According to r²SCAN+rVV10, Sc2SbTe (P63/mmc) has a wavenumber shift per unit pressure of the highest-lying mode of 5.4 cm-1/GPa, a mode Grüneisen parameter γ of the highest optical phonon of 1.65, a minimum mode Grüneisen parameter for frequencies at or above 50 cm-1 of 1.2 and a bulk modulus (K) of 71 GPa. According to r²SCAN+rVV10, SrGe2F6 (C2/m, no. 12) has a wavenumber shift per unit pressure of the highest-lying mode of 5.7 cm-1/GPa, a mode Grüneisen parameter γ of the highest optical phonon of 0.36, a minimum mode Grüneisen parameter for frequencies at or above 50 cm-1 of -1.4 and a bulk modulus (K) of 35 GPa. According to DFT-r2SCAN, ErTi2Ga4 (I4/mmm) has a wavenumber shift per unit pressure of the highest-lying mode of 5.1 cm-1/GPa, a mode Grüneisen parameter γ of the highest optical phonon of 1.87, a minimum mode Grüneisen parameter for frequencies at or above 50 cm-1 of 1.16 and a bulk modulus (K) of 104 GPa. At the DFT-r2SCAN level, Zr6Pt7Al16 (Fm-3m, no. 225) shows a wavenumber shift per unit pressure of the highest-lying mode of 3.9 cm-1/GPa, a mode Grüneisen parameter γ of the highest optical phonon of 1.52, a minimum mode Grüneisen parameter for frequencies at or above 50 cm-1 of 0.9 and a bulk modulus (K) of 158 GPa. When ZnV2O6 (C2/m) is measured, the bulk modulus is 129 GPa (monoclinic ambient phase, 300 K, high-pressure synchrotron powder XRD). At the DFT-r2SCAN level, brannerite-type zinc metavanadate shows a wavenumber shift per unit pressure of the highest-lying mode of -12.0 cm-1/GPa, a mode Grüneisen parameter γ of the highest optical phonon of -0.39 and a bulk modulus (K) of 31 GPa. At the DFT-r2SCAN level, Ca4SbAsO (I4mm, no. 107) shows a wavenumber shift per unit pressure of the highest-lying mode of 15.9 cm-1/GPa, a mode Grüneisen parameter γ of the highest optical phonon of 2.26, a minimum mode Grüneisen parameter for frequencies at or above 50 cm-1 of -0.3 and a bulk modulus (K) of 54 GPa. At the r²SCAN+rVV10 level, YZrSb (I4/mmm, no. 139) shows a wavenumber shift per unit pressure of the highest-lying mode of 2.2 cm-1/GPa, a mode Grüneisen parameter γ of the highest optical phonon of 0.84 and a bulk modulus (K) of 82 GPa. According to DFT-r2SCAN, tetragonal dimanganese boride (I4/mcm, no. 140) (remark: In frozen waves, with the same functional and other k-points, the mode nearest to the one at 592 cm⁻¹ lies at 619, so that frequency is doubtful) has a wavenumber shift per unit pressure of the highest-lying mode of 3.5 cm-1/GPa, a mode Grüneisen parameter γ of the highest optical phonon of 1.33, a minimum mode Grüneisen parameter for frequencies at or above 50 cm-1 of 0.91 and a bulk modulus (K) of 222 GPa. At the DFT-r2SCAN level, orthorhombic zinc tantalate shows a wavenumber shift per unit pressure of the highest-lying mode of 2.8 cm-1/GPa, a mode Grüneisen parameter γ of the highest optical phonon of 0.58, a minimum mode Grüneisen parameter for frequencies at or above 50 cm-1 of -0.94 and a bulk modulus (K) of 181 GPa. At the DFT-r2SCAN level, Sr3VO6 (Cmc2_1, no. 36) shows a wavenumber shift per unit pressure of the highest-lying mode of 3.5 cm-1/GPa, a mode Grüneisen parameter γ of the highest optical phonon of 0.26, a minimum mode Grüneisen parameter for frequencies at or above 50 cm-1 of 0.0 and a bulk modulus (K) of 62 GPa. According to DFT-r2SCAN, PrCuAl3 (I4mm, no. 107) has a wavenumber shift per unit pressure of the highest-lying mode of 6.0 cm-1/GPa, a mode Grüneisen parameter γ of the highest optical phonon of 1.59, a minimum mode Grüneisen parameter for frequencies at or above 50 cm-1 of 1.44 and a bulk modulus (K) of 89 GPa. According to r²SCAN+rVV10, WMo3Se8 (P-6m2, no. 187) has a wavenumber shift per unit pressure of the highest-lying mode of 2.2 cm-1/GPa, a mode Grüneisen parameter γ of the highest optical phonon of 0.24, a minimum mode Grüneisen parameter for frequencies at or above 50 cm-1 of 0.19 and a bulk modulus (K) of 39 GPa.